Computed values

| formula | symmetry | system | theory | remark | result | measured |
|---|---|---|---|---|---|---|
| TaTc3 | Pm-3m | spin-unpolarized | r2SCAN meta-GGA | - | energy of formation 0.0 eV/atom | - |
| SrCaPb2S4 | P4/nmm | - | r2SCAN meta-GGA | - | mean electron mass 0.25 m_e | - |
| Ho2Mo2C3 | C2/m | (31-1)-oriented surface | RPBE | - | barrier to splitting adsorbed N2 in RPBE 1.51 eV; barrier to splitting gaseous N2 in RPBE 0.78 eV; energy of N2's fragments side by side in RPBE -0.70 eV; transition-state energy for splitting N2 in RPBE 0.78 eV; adsorption energy of whole N2 in RPBE -0.72 eV | - |
| LaInI4 | Amm2 | - | r²SCAN+rVV10 | - | energy of formation -1.3 eV/atom | - |
| U2O3Cl4 | C2/m | - | r²SCAN+rVV10 | - | energy of formation -2.7 eV/atom | - |
| GeO2 | P-3m1 | - | r²SCAN+rVV10 | - | density 5.38 g/cm³; cohesive energy 4.96 eV/atom | GeO2 (phase not stated): density 4.25 g/cm³, cohesive energy 5.01 eV per atom (heats of formation) |
| BaLu11Ir12 | P4/mmm | (001) surface, another cut | r2SCAN meta-GGA | - | surface energy 1.5 J/m2 | - |
| Na2SiSe3 | C2/m | - | r2SCAN meta-GGA | - | bulk modulus 13 GPa | - |
| LiCu3HfSe4 | P-43m | - | HSE06 hybrid DFT | - | computed band gap 2.8 eV | - |
| θ-TaN | P-6m2 | [1-100] axis strained uniaxially by +0.75% | GGA-PBEsol | - | mean transverse strain -0.158 % | - |
| MnAlSi | I4mm | - | r2SCAN meta-GGA | - | density 5.13 g/cm³; cohesive energy 4.12 eV/atom | - |
| ordered In0.5Ga0.5S0.5Se0.5 | - | ultrathin sheet | HSEsol | - | computed widest gap near the Fermi level 2.641 eV; computed gap between filled and empty levels 2.641 eV | - |
| PbBi2O4Br2 | C2/c | - | r²SCAN+rVV10 | - | net moment 0.0 μB/atom | - |
| Ba2Ge3Te | Cmcm | - | r²SCAN+rVV10, from the Fermi surface | - | mean plasma frequency 4.14 eV | - |
| Cs3PO3S | P213 | - | r2SCAN meta-GGA | - | density 4.17 g/cm³; energy above competing phases 26 meV/atom; cohesive energy 4.19 eV/atom | - |
| Zr2Ni | Cmcm | (001)-oriented surface, spin-unpolarized | r2SCAN meta-GGA | - | surface energy 1.8 J/m2 | - |
| Mn2SeS | P-6m2 | - | r2SCAN meta-GGA | - | energy of formation -1.0 eV/atom | - |
| ScHSe | P-6m2 | - | HSE06 hybrid DFT | - | computed band gap 1.5 eV | - |
| KPdF3 | Pnma | double counting: following, kelvin: 600 | PBEsol+DMFT at 600 K, paramagnetic | - | paramagnet's gap by DMFT 3.7 eV; paramagnet's largest lasting local moment along one axis by DMFT 1.8 μB; largest instantaneous local moment along one axis by DMFT 1.88 μB | - |
| Sr2InN | Cmcm | - | GGA-PBEsol | - | energy of formation -0.6 eV/atom | - |
| Al2UO6 | P-31m | - | HSE06 hybrid DFT | - | computed band gap 3.1 eV | - |
| Ta2CrCAs | Cmcm | - | r2SCAN meta-GGA | - | energy of formation -0.5 eV/atom | - |
| TiRhCoAl | P4mm | - | GGA-PBEsol | - | lattice constant a 3.001 Å; lattice constant c 5.758 Å; density 7.582 g/cm³; mean distance to the nearest neighbour 2.534 Å | - |
| brucite Mg(OH)2 | P-3m1 | - | r²SCAN+rVV10 | - | volume 8 Å³/atom | volume 8.20 Å³/atom (diffraction) |
| paraelectric CsH2PO4 | - | shear strain of +3.38% between the [001] and [010] directions | HSE06@PBE | - | computed band gap 7.2 eV | - |
| CsBrF6 | R-3 | - | revPBE | doubtful | mean electron mass 3.28 m_e | - |
| LaZrF7 | Pmmn | - | r²SCAN+rVV10 | - | energy of formation -4.2 eV/atom | - |
| NaTaTe2 | P6_3/mmc | - | r²SCAN+rVV10 | - | density 7.68 g/cm³; energy above competing phases 46 meV/atom; cohesive energy 4.25 eV/atom | - |
| ordered Ba0.5Sr0.5F2 | P4/mmm | - | GGA-PBEsol | - | shear modulus (Hill average) 29.51 GPa; Young's modulus (Hill average) 77.26 GPa; highest zone-centre vibration of the computed cell 342.2 cm⁻¹; energy of mixing from SrF2 and BaF2 in the Fm-3m structure 13.43 meV/atom; Poisson's ratio (Hill average) 0.309; longitudinal speed of sound in a polycrystal 4.745 km/s | - |
| Cs4Pb5 | P2_1 | - | r2SCAN meta-GGA | - | density 5.78 g/cm³; cohesive energy 2.21 eV/atom | - |
| Na2PbHfF8 | I-4 | - | r2SCAN meta-GGA | - | share of Pb s in the valence edge 33 % | - |
| ordered LiZnAs0.5P0.5 | P-4m2 | (1+1) SL | GGA-PBEsol | doubtful | mean electronic relative permittivity 11.05; mean lattice thermal conductivity at 300 K 6.821 W/(m K); lattice thermal conductivity across the c axis at 300 K 6.946 W/(m K); lattice thermal conductivity along the c axis at 300 K 6.570 W/(m K); mean lattice thermal conductivity at 300 K with a single isotope of each element 6.929 W/(m K); long-wavelength refractive index (mean over directions) 3.325 | - |